crystal  space group  system  theory  remark  result  observed
bodieite (Bi2(SO4)(TeO3)2)  -  nitrogen replacing oxygen, frac. coords [0.2, 0.39, 0.01], Wyckoff symbol 8f  DD-RSH-CAM  -  ε(+3/+2) − Ev 2.48 eV; Ec − ε(+3/+2) 3.63 eV; ε(+2/-1) − Ev 2.49 eV; Ec − ε(+2/-1) 3.62 eV  -
AgBrCl  Cm  freestanding sheet, 1 monolayer  rVV10  -  cleavage energy 0.38 J m⁻²  -
Ca3Ni3Zn  Cmcm  -  r2SCAN meta-GGA  -  electric field gradient Vzz at Zn 6.66 ×10²¹ V/m²; zinc electric field gradient (EFG) asymmetry parameter 0.99; magnitude of the Zn quadrupole coupling constant 19.7 MHz; highest ν_NQR(Zn) 5.21 MHz  -
CrMn  Pm-3m  -  r2SCAN meta-GGA  -  net magnetic moment μ 0.36 μB per atom  -
film of TmIn3(110) on TiGe2(010)  -  -  r2SCAN+rVV10  -  work of separation 1.85 J m⁻²; shortest film–substrate distance 2.76 Å; contact potential difference Φ(TmIn3) − Φ(TiGe2) -1.17 eV  -
BaCuPS4  I-4  -  r2SCAN+rVV10  -  elastic modulus c16 1.6 GPa  -
Pm-3m BaMoO3(100) on Fd-3m ZnGa2O4(100)  -  -  r2SCAN+rVV10  -  shortest film–substrate distance 1.77 Å; interfacial dipole energy -2.32 eV  -
Fe3Ni2  P4/mmm  -  r2SCAN meta-GGA  has imaginary modes  maximum imaginary frequency in the phonon spectrum (given as negative) -20 cm⁻¹; maximum phonon wavenumber 327 cm⁻¹  -
Sr2BiAlTe5  Cmc21  -  r2SCAN+rVV10  -  average electron effective mass 0.34 mₑ  -
RbVF4·2H2O  C2/c  -  r2SCAN+U shifted to the HSE06 gap  -  index of refraction at 589 nm for light polarized perpendicular to the ab-plane 1.45; refractive index nb at 589 nm 1.47; RI at 589 nm (along a) 1.49  -
delafossite CuFeO2  R-3m  -  BEEF-vdW  -  density of states within about 0.2 eV of the Fermi energy 0.590 states/eV per atom; avg. Fermi velocity vF 1.392 10⁵ m/s; spin polarisation near the Fermi level -24.05 %; maximum site-projected spin moment 3.929 Bohr magnetons  ordered moment = 4.4 μB (for Fe, by neutron diffraction)
Ag3SnP7  P21/m  T = 600 K  r2SCAN meta-GGA  -  median mean free path of heat-carrying phonons 40 nm; median group velocity of heat-carrying phonons 2.4 km s⁻¹; κ-weighted median phonon relaxation time 12 ps  -